DFT results

ordered Ga0.4Al0.6N [R3m], neutral N vacancy defect (site 3 of 5), 40 atoms/cell by r2SCAN+D3(BJ) (remark: doubtful) => total spin magnetic moment of the cell 0.125 μ_B, largest atomic spin magnetic moment 0.008 μ_B
InAu2Ca2 [Immm] by r2SCAN => rigidity modulus 22.0 GPa, E 58.7 GPa, transverse contraction ratio 0.33, volumetric mass density 7.94 g/cm^3, inverse volume compressibility 56.3 GPa, elastic anisotropy (universal index) 1.2
CrCoF5(0 1 0) slab [Immm], terminated by F over CoCrF3 by r2SCAN+U => offset of occupied surface levels above the VB edge 0.73 eV, depth of empty surface states below the conduction band minimum 0.91 eV, direction-averaged surface stress (tensile positive) 1.8 N/m
InGeS3 [P-31m] by HSE06+D3(BJ) => calculated energy gap 1.74 eV
MgRb2Cl4 [I4/mmm] by r2SCAN => mean high-frequency relative permittivity 2.481, static refractive index n(0) averaged over directions 1.575, optical anisotropy Δn (ne − no) -0.011
K9Eu3Si12O32F2 [P-1] by r2SCAN => net spin moment 0.10 Bohr magnetons per atom
LuBr3 [R-3] by r2SCAN+rVV10 => electron effective mass in the ab plane 1.1 m0, conduction-band effective mass along c 23 m0
Al7Au2Y3 [Cmmm] by r2SCAN => Drude plasma frequency 4.01 eV, Fermi-surface rms average of vF 5.25 ×10⁵ m/s, ρλ 17.7 ×10⁻¹⁶ Ω m², plasma frequency along the direction where it is lowest 2.33 eV, maximum plasma frequency 4.73 eV, resistivity scaling figure of merit ρλ for the best axis 13.0 ×10⁻¹⁶ Ω m²
half-Heusler PtScSb by r2SCAN => hydrostatic pressure coefficient of the energy gap 9.4 meV/GPa, calculated hydrostatic deformation potential of the gap (dE_g/dlnV) -1.16 eV, calculated V(∂Eg^dir/∂V) -8.43 eV, inverse volume compressibility 124 GPa
BaMg2Hf2O7 [I4/mmm], at 300 K by r2SCAN => lattice thermal conductivity along the a axis 5.1 W m-1 K-1, κL along b 5.1 W m-1 K-1, LTC along the c-axis 1.8 W m-1 K-1
Ca5Ga2Sn5 [C2/m] by r2SCAN => optical dielectric constant (real part, 633 nm) -0.49, absorptive part ε2 of the complex permittivity for 633 nm light 19
Ni2PdRuB2 [Fmm2] by SevenNet-0 (machine-learned potential) (remark: without LO-TO splitting) => highest phonon wavenumber at q = 0 (without LO–TO splitting) 371 cm⁻¹
rutile MgF2 [P42/mnm] by r2SCAN => percent a-axis strain at 1% volumetric strain 0.36, percentage change in lattice constant c for a volume change of 1% 0.28
C20H8S2 [P2_1/c] by r2SCAN+rVV10 => mean atoms-in-molecules (AIM) basin volume for C 10.2 Å^3, mean atoms-in-molecules (AIM) basin volume for H 7.0 Å^3, mean atoms-in-molecules (AIM) basin volume for S 25.6 Å^3
Al2RhMg3Y3 [P-62m] by r2SCAN => ρλ product along the least favorable axis 19.6 ×10⁻¹⁶ Ω m²
LiO2Cl [Cmcm] by AK13 => mean high-frequency relative permittivity 2.314, static refractive index n(0) averaged over directions 1.521
C2/m NbSb2(20-1) on P21 HfZrO4(001) [ferroelectric hafnia (100)] by r2SCAN+rVV10 with HSE06 band edges (remark: this method failed a lab check: a barrier's change between two metals on one substrate) => barrier height ΦBn 1.85 eV, barrier height ΦBp 3.87 eV
bismuth oxyselenide [I4/mmm] by HSE06 => lattice parameter a 3.876 angstrom, length of lattice vector c 12.243 angstrom; vs experiment: a = 3.89 Å (body-centred tetragonal layered, X-ray diffraction)
ZnNiRhLa [R3m] by HSE06 => calculated energy gap 0.00 eV
film of tetragonal ZnSnP2(110) on tetragonal AlInP2(112) [zincblende (110)], fit 2 by r2SCAN+rVV10 (remark: not checked against measurements) => valence band offset ΔEv (positive if lower in the substrate) 0.32 eV, conduction band offset ΔEc (positive if lower in the substrate) -0.20 eV
C20H16Br2 [P-1], at 4.5 GPa by rVV10 => calculated Eg^dir 2.842 eV
aluminum zirconium silicon oxide glass (Zr/(Al+Zr+Si) = 0.24, Si/(Al+Zr+Si) = 0.06) by r2SCAN+rVV10 (remark: a learned potential made the glass) => specific mass 3.78 g/cm^3
Ga3Cu3Mg [R-3] by r2SCAN => Drude plasma frequency 5.51 eV, Fermi-surface rms average of vF 9.11 ×10⁵ m/s, ρλ 15.8 ×10⁻¹⁶ Ω m², plasma frequency along the direction where it is lowest 5.18 eV, maximum plasma frequency 6.11 eV, resistivity scaling figure of merit ρλ for the best axis 12.7 ×10⁻¹⁶ Ω m²
AgPdS2O8 [P-1] by r2SCAN => VB1–VB2 splitting in the spin channel of the VBM 0.35 eV
4H-silicon carbide [P6_3mc], native C interstitial next to P replacing C by r2SCAN (remark: P_C–C_i(+3) has rearranged away from the named sites) => binding energy of the complex (P_C^{+1} + C_i^{+2} ⇌ (P_C–C_i)^{+3}, > 0 is attractive) -0.96 eV
Ba3Au2Ga2 [Immm] by r2SCAN => ε2 at 0.5 eV excluding the intraband (Drude) term 51, ε2 at 0.75 eV excluding the intraband (Drude) term 34, ε2 at 1 eV excluding the intraband (Drude) term 28, ε2 at 1.25 eV excluding the intraband (Drude) term 26, ε2 at 1.5 eV excluding the intraband (Drude) term 21, ε2 at 2 eV excluding the intraband (Drude) term 11
C14H14BrNO5 [P21], F on O's site, site 2a at 0.46 0.91 0.18, in equilibrium with the phases into which the crystal would decompose by r2SCAN+rVV10 with HSE06 band edges => E_form at the VBM (q = +1) 0.42 eV, E_form at the VBM (q = 0) 0.88 eV, E_form at the VBM (q = -1) 3.41 eV
AlCo3 [Fm-3m] by r2SCAN => color coordinate L* 84, CIELAB a* 6, CIELAB b* 13, C*ab 14
chalcopyrite ZnSnAs2 [I-42d] by MACE-MPA-0 (machine-learned potential) => volume per atom 26.2 Å³/atom; vs experiment: volume = 25.04 Å³/atom (diffraction)
InZr4N [P2/m] by r2SCAN => 11 component of the elastic stiffness tensor in Voigt notation 208 GPa, 12 component of the elastic stiffness tensor in Voigt notation 74.3 GPa, 13 component of the elastic stiffness tensor in Voigt notation 72.1 GPa, 22 component of the elastic stiffness tensor in Voigt notation 215 GPa, 23 component of the elastic stiffness tensor in Voigt notation 77.9 GPa, 33 component of the elastic stiffness tensor in Voigt notation 222 GPa
Ta3La2O8S2 [Pnnm], evaluated at temperature T = 300 K by r2SCAN => a-axis κph within one 100 nm crystallite 2.7 W m-1 K-1, intragrain lattice thermal conductivity along b for a grain size of 100 nm 1.9 W m-1 K-1, κL ∥ c (within one 100 nm grain) 4.3 W m-1 K-1
CsRbMnF5 [Pmmm] by HSE06 => calculated smallest direct gap 4.13 eV